orthorhombic Cu2CaO3 (#59)
functional: DFT-r2SCAN
largest atomic moment: 0.51 μB
magnetisation: 0.00 T
lead of parallel spins over the best other order: -115 meV per magnetic atom
expt.: ordered moment = 0.2 μB (for Cu)

monoclinic FeSeS (#14), temperature: 300, grain: 50
functional: Boltzmann equation in PET-MAD (on a structure that the potential relaxed and DFT didn't)
free path beyond which half of the heat is carried at 300 K by the Boltzmann equation in a learned potential: 64.7 nm
mean lattice thermal conductivity in grains of 50 nm at 300 K by the Boltzmann equation in a learned potential: 9.9 W/(m K)

tetragonal GaBAs2 (#115), -1.2% biaxial strain in the (001) plane
functional: DFT-PBEsol
elastic constant C33: 194.5 GPa
elastic constant C44: 80.85 GPa
energy relative to the unstrained cell: 3.366 meV/atom
mean in-plane stress, positive in tension: -2.316 GPa
Poisson's ratio (Hill average): 0.230
longitudinal speed of sound in a polycrystal: 5.976 km/s

triclinic PtSi3P2 (#1)
functional: DFT-r2SCAN
formation energy: -0.46 eV/atom

triclinic Ti2LiCl6 (#2), element: Ti
functional: PBEsol+U+V
mean U by linear response: 4.95 eV
mean V to the ligands by linear response: 0.34 eV
d share of the valence-band top by PBEsol+U+V: 82 %

monoclinic ordered W0.5Mo0.5Se2 (#8), freestanding sheet, 2 layers
functional: PBE+D3(BJ)
cleavage energy: 0.59 J/m2

3R-molybdenum disulfide (#160), at 0.5 GPa
functional: PBE+D3(BJ)
lowest optical phonon at the zone centre (negative if imaginary): 287.6 cm⁻¹

antifluorite beryllium carbide
functional: DFT-PBE
shear modulus: 230 GPa
Young's modulus: 501 GPa
expt.: Young's modulus = 310 GPa (fibre, tensile modulus)